Simulation summary

Zn6AgPt3 (P21/m) / r²SCAN / Pt–Zn nearest-neighbor distance 2.62 Å / Ag–Zn nearest-neighbor distance 2.70 Å
Ni2Y2SiC (Immm) / r²SCAN (remark: metallic, and in good metals electrons carry most of the heat) / Pugh's ratio B/G 2.56 / longitudinal speed of sound 5.89 km/s / vt 2.98 km/s / vm 3.35 km/s / Debye characteristic temperature 391 K / minimum phonon thermal conductivity 1.0 W/m·K
Pt4KB4 (I4/m) / r²SCAN / modulus of the boron nuclear quadrupole coupling e²Qq/h 1.12 MHz / highest ν_NQR(B) 0.637 MHz
Cs7Au5O2 (Immm), holes / r2SCAN + SOC (remark: The undoped crystal's own electrons and holes change the coefficient by 10 μV/K or more up to 10¹⁹ per cm³ at 900 K, and the second set's often at heavier doping and lower temperature too. Those values, of which some even have their sign reversed, hang on the gap, and on giving electrons and holes the same relaxation time. r2SCAN usually makes a gap too narrow. HSE06 gives these bands a gap of 1.71 eV) / largest ratio of power factor to scattering time at 300 K 5.1 ×10¹⁰ W/(m K² s) / largest ratio of power factor to scattering time at 600 K 5.5 ×10¹⁰ W/(m K² s) / largest ratio of power factor to scattering time at 900 K 5.0 ×10¹⁰ W/(m K² s)
(001) ZrCdF6 surface (Fm-3m), 16.9 Å thin film / HSE / surface electron affinity (EA) 3.59 eV
RbPbPS4 (P212121), holes / HSE06 + SOC / thermoelectric power at 900 K and a carrier density of 1e+18 cm⁻³ 789 μV K⁻¹ / thermoelectric power at 900 K and a carrier density of 1e+19 cm⁻³ 590 μV K⁻¹ / thermoelectric power at 900 K and a carrier density of 1e+20 cm⁻³ 392 μV K⁻¹ / thermoelectric power at 900 K and a carrier density of 1e+21 cm⁻³ 195 μV K⁻¹
AuRb2Br7 (I4/mmm) / r2SCAN+rVV10 shifted to the HSE06 gap / calculated absorption threshold measured from the band-gap energy 0.14 eV / direct-transition absorption onset at α = 10 × 10⁴ cm⁻¹ 2.03 eV / coefficient of direct absorption for 589 nm light 13 per μm / ideal solar cell efficiency η (thickness L = 0.5 μm, direct absorption) 21.6 %
rhombohedral Sb2Te3 (R-3m), titanium in an interstitial position, in the growth environment that most promotes this defect / r2SCAN+rVV10 with HSE06 band edges (remark: further charges may be stable) / formation energy at the VBM for charge state +4 1.68 eV / formation energy at the VBM for charge state +3 1.48 eV / formation energy at the VBM for charge state +2 1.60 eV / formation energy at the VBM for charge state +1 2.01 eV
MnCe2Li3Se6 (C2/m) / r²SCAN / net magnetization 0.25 T / spin polarisation P(EF) 100 %
In5CuSc (P4/mmm) / r²SCAN / 450 nm reflectance 67 % / 550 nm reflectance 67 % / 633 nm reflectance 68 % / 650 nm reflectance 67 %
Fe8Co2Si (C2/m) / r²SCAN / C11 254 GPa / C12 142 GPa / C13 151 GPa / C22 247 GPa / C23 146 GPa / C33 251 GPa
ZrKCs2OH5 (I4mm) / HSE / min. optical phonon freq. at Γ (imag. as negative) 54.13 cm⁻¹
AuAgY2 (P4/mmm) / r²SCAN / calculated band gap Eg 0.00 eV
ordered Sc0.25Ga0.25Al0.5N (Cmmm) / DFT-LDA / hole effective mass mh* harmonically averaged over directions 0.587 mₑ
InAlWO6 (P-31c) / r²SCAN / Al–O nearest-neighbor distance 1.90 Å / W–O nearest-neighbor distance 1.91 Å / In–O nearest-neighbor distance 2.19 Å
CoMn3Mo2 (R-3m) / r²SCAN / C11 300 GPa / C12 62.4 GPa / C13 105 GPa / C33 400 GPa / C44 122 GPa / C14 9.4 GPa
Zn3Sr4Ge (Pmm2) / r²SCAN / C11 64.9 GPa / C12 17.6 GPa / C13 19.6 GPa / C22 50.9 GPa / C23 21.5 GPa / C33 35.3 GPa
C14H6F8Si (C2/c) / r2SCAN+rVV10 shifted to the HSE06 gap / refractive index at 589 nm at 28° to the c axis 1.49 / n (E ∥ b, λ = 589 nm) 1.88 / n(589 nm) at 16° from the a axis 2.03
GaHf3C2 (P63/mmc) / r²SCAN / Hf–C nearest-neighbor distance 2.23 Å / Hf–Ga nearest-neighbor distance 2.94 Å
Cs4GeP4S12 (C2/c) / r2SCAN+rVV10 / volume 29.2 Å^3/atom [observed: volume 29.64 Å³/atom (293 K, diffraction)]
AlK3S3 (C2/m) / HSE / calculated smallest direct band-gap energy Eg,dir 4.13 eV / calculated electronic band gap Eg with SOC included 4.03 eV
GaSr2BaO4F (I4/mcm), vacant gallium site, in the growth environment that most promotes this defect / r2SCAN with HSE06 band edges / formation energy at the VBM for charge state +3 0.21 eV / formation energy at the VBM for charge state +2 0.78 eV / formation energy at the VBM for charge state +1 2.08 eV / formation energy at the VBM for charge state 0 3.64 eV / formation energy at the VBM for charge state -1 5.48 eV / formation energy at the VBM for charge state -2 7.36 eV
Tl3HgRh (Pm-3m) / r2SCAN+rVV10 / volumetric mass density 10.69 g/cm^3 / energy relative to competing phases 29 meV atom⁻¹ / cohesive energy per atom 2.73 eV atom⁻¹ / density of states at the Fermi energy 0.37 per eV per atom
Zr3Pt (Pm-3n) / r²SCAN / real part ε1 of the complex permittivity for 633 nm light -8.6 / imaginary permittivity ε″ at 633 nm 31